Simulation summary

CoSnF4 (C2/c) | r²SCAN+U | largest atomic magnetic moment 2.63 μB | saturation magnetic polarisation Js 0.00 T | FM stabilisation energy against the most favourable competing order -14.5 meV per magnetic atom
K4MnO3I2 (C2/m) | r²SCAN+rVV10 | largest atomic magnetic moment 2.40 μB | saturation magnetic polarisation Js 0.00 T | FM stabilisation energy against the most favourable competing order -162 meV per magnetic atom
1T-lithium vanadium disulfide | DFT (PBE) | largest atomic magnetic moment 1.42 μB | saturation magnetic polarisation Js 0.00 T | spin polarization ratio at the Fermi energy (absolute value) 0.0 %
NaMn2F5 (P-1) | DFT (r2SCAN) | largest atomic magnetic moment 4.21 μB | saturation magnetic polarisation Js 0.57 T | FM stabilisation energy against the most favourable competing order -20 meV per magnetic atom
CuF2 (copper difluoride) (P4_2/n) | r²SCAN+D4 | largest atomic magnetic moment 0.74 μB | saturation magnetic polarisation Js 0.00 T | FM stabilisation energy against the most favourable competing order -22 meV per magnetic atom; vs lab value: CuF2 (monoclinic distorted rutile, P21/c): ordered moment = 0.75 μB (for Cu, neutron powder diffraction)
MnCrTe2 (P4_2/mmc) | r²SCAN+rVV10 | largest atomic magnetic moment 4.27 μB | saturation magnetic polarisation Js 0.00 T | FM stabilisation energy against the most favourable competing order -21.7 meV per magnetic atom
MnRuBr6 (P312) | r²SCAN+U+rVV10 | largest atomic magnetic moment 4.44 μB | saturation magnetic polarisation Js 0.16 T | FM stabilisation energy against the most favourable competing order -42 meV per magnetic atom
LiMn3C (Pm-3m) | DFT (r2SCAN) | largest atomic magnetic moment 3.23 μB | saturation magnetic polarisation Js 0.00 T | spin polarization ratio at the Fermi energy (absolute value) 0.0 % | FM stabilisation energy against the most favourable competing order -95 meV per magnetic atom